Calculated properties

trigonal Ti6Sb2O (P-3m1) was studied in PBEsol, where its net spin moment equals 0.00 μ_B/atom. Within r2SCAN + SOC, holes in the valence band of Sr-celsian (SrAl2Si2O8) (C2/c) (remark: The holes are so heavy that they may hop rather than move in bands, which the calculation assumes) is found to have a thermopower at room temperature for a doping level of 1e+18 cm⁻³ of 742 μV/K, a thermopower at room temperature for a doping level of 1e+19 cm⁻³ of 543 μV/K, a thermopower at room temperature for a doping level of 1e+20 cm⁻³ of 344 μV/K and a thermopower at room temperature for a doping level of 1e+21 cm⁻³ of 136 μV/K. rhombohedral ordered Hg0.2Cd0.8S0.2Te0.8 (R3m) (under biaxial strain of +0.8% in the (0001) plane) was studied in PBEsol (remark: without LO-TO splitting), where its ω_max(Γ) equals 262 1/cm. La4TeS3 (P63/mmc) was studied in r2SCAN, where its enthalpy of formation equals -2.27 eV per atom. orthorhombic NbMoGe2Si2 (Amm2) was studied in SevenNet-l3i5 (machine-learned potential), where its lowest optical phonon frequency at Γ (imaginary shown as negative) equals 84.75 1/cm. tetragonal FeSnSbO6 (P42nm) (temperature: 300 K) was studied in r2SCAN+U, where its force from third-order IFCs as % of that from second-order IFCs at classical thermal displacements equals 13, its Γ_4ph as a percentage of Γ_total for heat-carrying phonons equals 3 and its off-diagonal contribution to lattice thermal conductivity in percent equals 2. In experiments on MgO2 (Pa-3), the optical gap is 4.41 eV (nanostructure, UV-Vis absorption). Within DD-r2SCANH, the point defect Rh_{Mg} in cubic MgO2 (Pa-3) (1 out of 8) is found to have a calculated largest eigenvalue gap in the neighborhood of the Fermi level of 3.182 eV, a calculated energy separation between the highest filled and lowest empty states of 0.000 eV, a total magnetization of the cell of 1 Bohr magnetons and a highest spin magnetic moment among all atomic sites of 0.762 Bohr magnetons. orthorhombic Y6Rh5Cu (Cmmm) was studied in r2SCAN, where its interband part of Im ε(ω) at a photon energy of 0.5 eV equals 98, its interband part of Im ε(ω) at a photon energy of 0.75 eV equals 47, its interband part of Im ε(ω) at a photon energy of 1 eV equals 27, its interband part of Im ε(ω) at a photon energy of 1.25 eV equals 20, its interband part of Im ε(ω) at a photon energy of 1.5 eV equals 15 and its interband part of Im ε(ω) at a photon energy of 2 eV equals 9.3.